DFT results

| formula | space group | system | method | remark | result | experiment |
|---|---|---|---|---|---|---|
| HgC2NH8Br3 | P21/m | - | HSE | - | calculated direct gap Eg^dir 3.89 eV; calculated band gap with SOC 3.77 eV; calculated lowest direct energy gap with spin–orbit effects 3.80 eV | - |
| YScCo2Ga | Imm2 | - | r²SCAN | - | principal EFG component Vzz at the Y site -5.41 ×10²¹ V/m²; quadrupole asymmetry parameter for yttrium 0.92; principal EFG component Vzz at the Sc site -2.84 ×10²¹ V/m²; quadrupole asymmetry parameter for scandium 0.78; Sc NQCC (absolute value) 15.1 MHz; position of the highest-frequency peak in the scandium NQR spectrum 3.02 MHz | - |
| tetragonal silver(II) oxide | - | - | r²SCAN | - | effective mass of electrons 0.95 m_e | - |
| NH4Mg3AlSi3O10(OH)2 | P21 | - | a hybrid's calculation of manganese's light (HSE06 ΔSCF on r2SCAN+U's structure, scaled to measurement) | - | Mn²⁺ emission energy 1.65 eV | - |
| Hg2Mg4SeTe5 | P3m1 | - | r2SCANh | - | calculated band-gap energy 0.75 eV | - |
| Ga5AlN6 | Cmmm | +2% biaxial strain in the (001) plane | GFN1-xTB (tight binding) | - | E(ε) − E(0) 6.132 meV per atom; avg. in-plane stress (+ = tension) 4.152 GPa | - |
| Y3Mg2Ag | P4/mmm | - | r²SCAN | - | Y 4d electron count per atom (filled states) 2.3; yttrium 4d band centre (filled states only, Fermi level at zero) -1.31 eV; Ag 4d electron count per atom (filled states) 9.7; silver 4d band centre (filled states only, Fermi level at zero) -5.19 eV | - |
| ScPd7Ga2 | I4/mmm | - | r²SCAN | - | elastic shear modulus 49.0 GPa; Young's modulus E 133 GPa; negative ratio of transverse to axial strain 0.35; ρ_calc 9.61 g/cm^3; bulk modulus 151 GPa; universal anisotropic index 0.30 | - |
| MgRh6As4 | P-6m2 | (11-20) face, RhAs-terminated, with Rh beneath | r²SCAN | - | change in distance of the outermost Rh atoms from the slab midplane on relaxation -0.27 angstrom; change in distance of the outermost As atoms from the slab midplane on relaxation -0.02 angstrom | - |
| Si3Ge2Sn | I-4m2 | under uniaxial strain of -2.4% in the [001] direction | GGA-PBEsol | without LO-TO splitting | highest optical phonon frequency at Γ 452 1/cm | - |
| Ba2BiTaO6 | C2/m | under uniaxial strain of -2% in the [001] direction | optB86b-vdW | - | calculated smallest direct gap 2.493 eV | Ba2BiTaO6 (R-3): band gap 3.2 eV (film, 40 nm, optical absorption) |
| MgLaNO | Pmc21 | - | BEEF-vdW | without LO-TO splitting | highest optical phonon frequency at Γ 504 1/cm | - |
| LiAuS | Fddd | - | r²SCAN | - | ΔE_hull 0.0 meV per atom; cohesive energy per atom 3.48 eV per atom; ρ_calc 6.85 g/cm^3; formation energy with SOC -0.815 eV per atom | - |
| Bi2ZnF12 | P-1 | (001) surface, ending in F over F and F, from the bulk band edges | r2SCAN+rVV10 | - | surface ionization potential (IP) 10.87 eV | - |
| RuRh5 | Cmmm | - | r²SCAN | - | principal EFG component Vzz at the Ru site 0.41 ×10²¹ V/m²; quadrupole asymmetry parameter for ruthenium 0.80; Ru NQCC (absolute value) 4.52 MHz; position of the highest-frequency peak in the ruthenium NQR spectrum 1.24 MHz | - |
| AuBr3 | P21/c | - | r2SCAN+D3(BJ) | - | hole effective mass (harmonic mean over directions) 2.258 m_e | - |
| Ca2Ni3O8 | C2/m | - | r2SCAN+U+rVV10 | - | B0 151 GPa | - |
| Y3Ru2Ge4 | C2/m | - | r²SCAN | - | ε1 at 633 nm 4.2; ε2 at 633 nm 16 | - |
| Cu2ZnGeTe3.917S0.083 | I-4 | random alloy | HSE | - | calculated band-gap energy 0.56 eV | - |
| Sc2SSeTe | P21/m | - | DFT-LDA | - | effective mass of electrons 0.68 m_e | - |
| Li4InAsO6 | C2 | Sn replacing In | DD-RSH-CAM | - | (−/+) transition level above the valence band 5.49 eV; (−/+) transition level below the conduction band 1.24 eV | - |
| CaGa5 | P6/mmm | (11-22) face | DFT-LDA | - | surface energy 0.65 J/m^2 | - |
| La3PdIn12 | P4/mmm | - | r²SCAN | - | Drude plasma frequency 3.94 eV; vF,rms 6.02 ×10⁵ m/s; interconnect figure of merit ρλ 20.5 ×10⁻¹⁶ Ω m²; lowest plasma frequency ωp 3.24 eV; ωp,max 4.24 eV; resistivity scaling figure of merit ρλ for the best axis 17.9 ×10⁻¹⁶ Ω m² | - |
| In0.75Al0.25As0.9375P0.0625/InxGa1−xAs (x = 0.6875) interface, coherently strained to (001)-oriented GaAs0.1875Sb0.8125 | - | - | HSE06 with spin–orbit coupling | - | CBO (In0.6875Ga0.3125As relative to In0.75Al0.25As0.9375P0.0625) -0.327 eV; VBO (In0.75Al0.25As0.9375P0.0625 relative to In0.6875Ga0.3125As) -0.165 eV; calculated band gap of In0.75Al0.25As0.9375P0.0625 0.823 eV; calculated band gap of In0.6875Ga0.3125As 0.331 eV | - |